Calculated properties

r2SCAN gives Sc2VFe3 (P63/mmc) a Sc atomic magnetic moment μ(Sc) of -0.55 μB, a V atomic magnetic moment μ(V) of -1.90 μB and a Fe atomic magnetic moment μ(Fe) of 2.41 μB.

r²SCAN+rVV10 predicts that ZnPt3O8 (R-3m) has a Zn atomic magnetic moment μ(Zn) of 0.08 μB and a Pt atomic magnetic moment μ(Pt) of 0.18 μB.

r²SCAN+U gives FeCr3(PO4)6 (P1) a Fe atomic magnetic moment μ(Fe) of 3.96 μB.

r2SCAN gives Lu2CoB6 (Pbam) a Co atomic magnetic moment μ(Co) of 1.17 μB.

r2SCAN predicts that Zr10CoSb5 (I422) has a Co atomic magnetic moment μ(Co) of 1.73 μB.

r²SCAN+rVV10 predicts that PuIClF (R3m) has a Pu atomic magnetic moment μ(Pu) of 4.47 μB and an I atomic magnetic moment μ(I) of -0.04 μB.

r²SCAN+rVV10 gives K4Np3PuS8 (R-3m) a Np atomic magnetic moment μ(Np) of 3.65 μB and a Pu atomic magnetic moment μ(Pu) of 4.80 μB.

r2SCAN predicts that antiperovskite Co3PdN has a Co atomic magnetic moment μ(Co) of 1.74 μB, a Pd atomic magnetic moment μ(Pd) of 0.24 μB and a N atomic magnetic moment μ(N) of 0.14 μB. Experiment gives Co3PdN (Pm-3m) an ordered moment of 1.2 μB (film, for Co, magnetometry).

r2SCAN predicts that Y2Co2Ru (C2/c) has an Y atomic magnetic moment μ(Y) of -0.17 μB, a Co atomic magnetic moment μ(Co) of 1.56 μB and a Ru atomic magnetic moment μ(Ru) of 0.76 μB.

r2SCAN predicts that Ni2MnGe (Cmcm) has a Ni atomic magnetic moment μ(Ni) of 0.30 μB, a Mn atomic magnetic moment μ(Mn) of 3.80 μB and a Ge atomic magnetic moment μ(Ge) of -0.04 μB.

r2SCAN predicts that Cs2RhCl2F4 (I4/mmm) has a Rh atomic magnetic moment μ(Rh) of 0.60 μB and a F atomic magnetic moment μ(F) of 0.06 μB.

r²SCAN+rVV10 gives KCe2S6 (Immm) a Ce atomic magnetic moment μ(Ce) of 0.54 μB.